DFT results

r2SCAN with HSE06 band edges predicts that V_Sr in B₄O₁₁Sc₂Sr₂ in P1̄ (remark: further charges may be stable) has a photoluminescence linewidth at room temperature for recombination of a conduction-band electron with the defect in charge state -1 of 0.88 eV.
r2SCAN+U gives Al₃CrNa₄O₂₈P₈ in P1 a distance to the convex hull of 1 meV per atom and a mass density of 3.15 g/cm3.
TASK predicts that Ni₂O₄Si in Fd3̄m (+3% biaxial (111) strain at constant perpendicular cell length) has a largest atomic spin magnetic moment of 1.700 μ_B. In the lab, unstrained Ni2O4Si (Pnma) shows an ordered moment of 2.03 μB (for Ni, 2 K, neutron powder diffraction).
HSE06 with spin–orbit coupling gives holes in BiB2O4F in P32 a thermoelectric power at room temperature and a carrier density of 1e+18 cm⁻³ of 773 μV K⁻¹, a thermoelectric power at room temperature and a carrier density of 1e+19 cm⁻³ of 575 μV K⁻¹, a thermoelectric power at room temperature and a carrier density of 1e+20 cm⁻³ of 377 μV K⁻¹ and a thermoelectric power at room temperature and a carrier density of 1e+21 cm⁻³ of 186 μV K⁻¹.
r²SCAN predicts that monoclinic WO2 in P21/c has an a-axis lattice constant of 5.563 Å, a unit-cell parameter b of 4.910 Å, a lattice parameter c of 5.672 Å and an angle between the a and c axes of 120.80 deg. Measurements on it find a = 4.86, c = 2.77 Å (distorted rutile, rutile-type tetragonal cell of distorted structure, on the paper's own axes).
r²SCAN predicts that BO₉Tb₃W in P6₃ (remark: signs depend on the cell's orientation) has an electronic term of the EO tensor element r33 of 0.24 pm/V, an electronic term of the EO tensor element r13 of -0.05 pm/V, an electronic term of the EO tensor element r41 of 0.00 pm/V and an electronic term of the EO tensor element r51 of -0.05 pm/V.
r²SCAN predicts that the (110) surface of Cu2GaAlS4 in I-4 has a surface energy of 0.59 J m-2.
r²SCAN predicts that AlCoHfNi in F4̄3m has a bare Drude plasma energy of 3.49 eV, a lowest bulk plasmon energy of 16.63 eV, a fraction of incident sunlight absorbed by an opaque specimen of 52 %, a T_vis of a 10 nm film of 21 % and an average interband ε₂ between 800 and 2500 nm of 14.
HSE06+D3 gives C4F6 in R-3m (at 3 GPa) a mean atomic volume of 11.5 Å^3/atom.
r²SCAN gives HfMoNb in I4mm (remark: elastically unstable) a second-order elastic constant C11 of 273 GPa, a second-order elastic constant C12 of 112 GPa, a second-order elastic constant C13 of 108 GPa, a second-order elastic constant C33 of 257 GPa, a second-order elastic constant C44 of -3.8 GPa and a second-order elastic constant C66 of 3.0 GPa.
r2SCAN+rVV10 predicts that Br₅CsPu in P1̄ has a magnitude of m_s(Pu) with SOC of 3.81 μ_B and a total spin moment M_spin with spin–orbit coupling (SOC) of 3.86 μB per formula unit.
r2SCAN+rVV10 predicts that the monoclinic LuNbO₄(010)/rhombohedral Cs₂O(0001) interface has a work of separation per unit area of 0.361 J m-2, a shortest interatomic distance across the interface of 3.29 Å and an interface dipole barrier of 2.16 eV.